Simulation summary

PBEsol+DMFT at 600 K run on NaMn7O12 (Im-3) finished: magnetic ions' share of the states at the poorer edge of the gap by DMFT, taken as 0 if there is no gap or a wide band sets it = 0.0 %, mean lasting moment of the Mn atoms by DMFT = 3.6 μB
PBEsol run on zirconium monophosphide (Fm-3m) (remark: without LO-TO splitting) finished: highest zone-center phonon frequency = 332 cm⁻¹
PBEsol run on L12 Pd3Ti (Pm-3m), neutral Pd vacancy, cell size N_atoms = 32 finished: mean outward shift of the defect site's first shell of neighbours = -0.045 Å, largest shift of a host atom = 0.050 Å
LDA run on AlGaCu(1 1 0) slab (F-43m), film 10.1 angstroms in thickness (remark: doubtful) finished: density of states within about 0.2 eV of the Fermi level = 0.284 states/eV per atom
HSE06 defect energies in mass action run on GaSe with 10^17.8 beryllium dopant atoms per cubic centimetre, synthesized at 900 °C with the anion share set to 1 finished: log10 of the solubility per cm³ = 17.69, supersaturation = 0.0409 eV
G0W0 with spin-orbit coupling run on double perovskite cesium sodium yttrium chloride finished: theoretical band gap = 8.40 eV
r²SCAN run on Ga2Cu2Nd (I4/mmm) finished: volume = 17.7 Å³ per atom
PET-OMAD-S (machine-learned potential) run on Al3NAs2 (I-4m2) finished: bulk modulus = 91 GPa
r²SCAN run on ZrEuS3 (Pnma) (remark: the magnetic order is undecided) finished: largest atomic moment = 6.75 μB, magnetisation = 0.00 T, size of the spin polarisation at Fermi level = 0.0 %, lead of parallel spins over the best other order = -2 meV per magnetic atom
PBE run on Re (10-12) twin with two Si finished: boundary energy = -0.337 J/m², work of separation = 5.46 J/m², embrittling potency = 0.783 eV per solute, segregation energy of the least bound solute = -1.42 eV
TPSS run on BiSb3Se4Te2 (Pm), +1.5% (001) biaxial strain (remark: doubtful: the gap is so narrow that the bands may be inverted) finished: hole mass (harmonic mean over directions) = 0.116 m_e
HSE06@PBE run on aluminum nitride, +2% (0001) biaxial strain finished: theoretical band gap = 5.09 eV [experiment: unstrained AlN (wurtzite, P63mc): band gap 6.2 eV (300 K, direct)]
r2SCAN+U fit to orders, mean field run on V2NaBr6 (Fdd2), transition: Curie finished: mean-field Curie temperature by the fit to orders = 118 K
r²SCAN run on CrNbF6 (I4/mmm) finished: net magnetic moment = 0.00 μB per atom
r²SCAN run on tin dioxide (Cc) finished: volume = 22.3 Å³ per atom [experiment: SnO2 (P42/mnm): volume 11.92 Å³/atom (diffraction)]
DD-r2SCANH with spin-orbit coupling run on lanthanum vanadate (P21/c) finished: excess of the least direct gap over the band gap by DD-r2SCANH = 0.11 eV
HSE06 run on Sn2CaN2 (P-3m1) finished: theoretical band gap = 1.62 eV
HSE06+D3(BJ) run on GaCaGeH (P3m1) finished: theoretical smallest direct gap = 1.597 eV
PET-OMAD-S (machine-learned potential) run on Zn3V (Pm-3m) finished: volume = 13.3 Å³ per atom [experiment: volume 14.24 Å³/atom (diffraction)]
PBE run on HfZrAl6 (I4mm) finished: density of states within about 0.2 eV of the Fermi level = 0.281 states/eV per atom
PBEsol run on 2H-germanium carbide, +1% (0001) biaxial strain finished: lowest optical phonon at the zone centre (negative if imaginary) = 150.1 cm⁻¹, mean lattice thermal conductivity at 300 K = 217.9 W/(m K), lattice thermal conductivity across the c axis at 300 K = 220.0 W/(m K), lattice thermal conductivity along the c axis at 300 K = 213.7 W/(m K), mean lattice thermal conductivity at 300 K with a single isotope of each element = 760.8 W/(m K)
r²SCAN run on RbClF2 (R-3m) finished: density = 2.55 g/cm³, cohesive energy = 2.76 eV/atom
PBEsol run on sodium (C2/m) (remark: doubtful) finished: volume = 35.5 Å³ per atom [experiment: Na (Im-3m): volume 37.98 Å³/atom (78 K, diffraction)]
r²SCAN run on Ca3Ni7B2 (R-3m) finished: volume = 13.2 Å³ per atom [experiment: volume 13.71 Å³/atom (diffraction)]